CaZn2Sb2 (P-3m1)
functional: HSE06 with spin-orbit coupling
calculated VBM–CBM gap: 0.24 eV
lab value: band gap = 0.26 eV (polycrystal, thermal gap from the Seebeck maximum)